| crystal | symmetry | case | experimental value | theory | result |
|---|---|---|---|---|---|
| tetragonal BaNb4O12Sr | P4/mmm | - | - | r2SCAN | density 5.21 g/cm^3 |
| SrTl(110) on a SrHg(110) substrate | - | - | - | r²SCAN+rVV10 | ideal work of separation (W_sep) 1.39 J m-2; minimum distance across the interface d_min 3.44 Å; work function difference (film minus the substrate) 0.232 eV |
| tetragonal NaO6RuSrTi | I-4 | - | - | r2SCAN | density 5.13 g/cm^3; atomization energy per atom 5.51 eV per atom |
| C11H9Cl2NO5 | P-1 | - | - | r²SCAN+rVV10 | convex hull distance ΔE_hull 272 meV/atom; atomization energy per atom 4.95 eV per atom; density 1.79 g/cm^3 |
| PbSn5Br12 | C2/m | - | - | r²SCAN+rVV10 | mean Pb Bader volume 25.1 Å³; mean Sn Bader volume 23.7 Å³; mean Br Bader volume 38.6 Å³ |
| rhombohedral CdHg2S5Sn2 | R3m | - | - | PBEsol | average DOS within approximately ±0.2 eV of the Fermi level 0.190 states/eV per atom |
| SrRh2B2N | I4/mmm | (101) surface, ending in half a plane of Sr over Rh | - | r2SCAN | WF 2.65 eV |
| SrO(100) on top of Ca4Sb2O(001) | - | - | - | r²SCAN+rVV10 with HSE06 band edges | hole barrier from the film into the substrate -3.49 eV; electron barrier from the substrate into the film -0.0784 eV |
| orthorhombic GeNa2S3 | Cmc2_1 | - | - | HSE06 | theoretical band gap 3.57 eV |
| SnS | P3m1 | - | SnS (orthorhombic (GeS-type, Pnma)): band gap = 1.16 eV (single crystal, 20 K, x-polarised optical absorption) | mBEEF | theoretical band gap 0.51 eV |
| rhombohedral MgPdY4Zn2 | R-3m | - | - | r2SCAN | electric field gradient (EFG) Vzz at magnesium nuclei -0.53 ×10²¹ V/m²; EFG asymmetry (Mg) 0.00; modulus of the magnesium nuclear quadrupole coupling e²Qq/h 2.53 MHz; position of the highest-frequency peak in the magnesium NQR spectrum 0.759 MHz; electric field gradient (EFG) Vzz at palladium nuclei 4.31 ×10²¹ V/m²; EFG asymmetry (Pd) 0.00 |
| sulvanite Cu3NbS4 | - | niobium self-interstitial, optimal growth conditions for forming the defect | - | r²SCAN with HSE06 band edges | formation energy at the VBM for charge state +4 2.93 eV; formation energy at the VBM for charge state +3 2.26 eV; formation energy at the VBM for charge state 0 5.04 eV |